First-principles data

With HSE06, we obtain for IrGe (space group No. 186) an average volume per atom of 21 Å³/atom. In experiments on IrGe (Pnma), the volume is 15.37 Å³/atom (diffraction).

With r²SCAN, we obtain for Zr3PtP (space group No. 63) an average Bader volume of Zr of 16.0 Å3, an average Bader volume of Pt of 29.9 Å3 and an average Bader volume of P of 23.3 Å3.

With r²SCAN, we obtain for YPt2 (space group Fd-3m) a mean net atomic charge of Y from Bader analysis of 1.76 e and a mean net atomic charge of Pt from Bader analysis of -0.88 e.

With HSE06+D3, we obtain for a free-standing 2D crystal of Mg2SeI2 (space group No. 166) (N = 3 layers) a cleavage energy of 0.2 J/m².

Calculations on GeSi2Se6 (space group No. 15) with r2SCAN+rVV10 yield an rms displacement of Ge along the a axis at 298 K of 0.101 Å, an RMS atomic displacement (Ge, b axis, 298 K) of 0.105 Å, a square root of the c-axis mean-square displacement (MSD) of Ge at 298 K of 0.118 Å, an rms displacement of Si along the a axis at 298 K of 0.103 Å, an RMS atomic displacement (Si, b axis, 298 K) of 0.101 Å and a square root of the c-axis mean-square displacement (MSD) of Si at 298 K of 0.102 Å.

Calculations on Sr11In3Ga4 (space group Fm-3m) with r²SCAN yield a mean onsite force constant of the strontium atoms of 41 N/m, a mean onsite force constant of the indium atoms of 38 N/m and a mean onsite force constant of the gallium atoms of 61 N/m.

Calculations on ErFe2Ge2(001) surface (space group No. 139) (terminated by Er over Ge) with r²SCAN yield a work function of 2.6 eV.

Calculations on MgGa2Te4 (space group No. 97) with r2SCAN+rVV10 shifted to the HSE06 gap yield a calculated E_onset − Eg of 0.43 eV, an energy at which direct absorption first reaches 10 per micrometre of 1.78 eV, an α_dir(589 nm) of 22 per μm and a η_max of an ideal 0.5 μm thick solar cell (direct transitions only) of 1.2 %.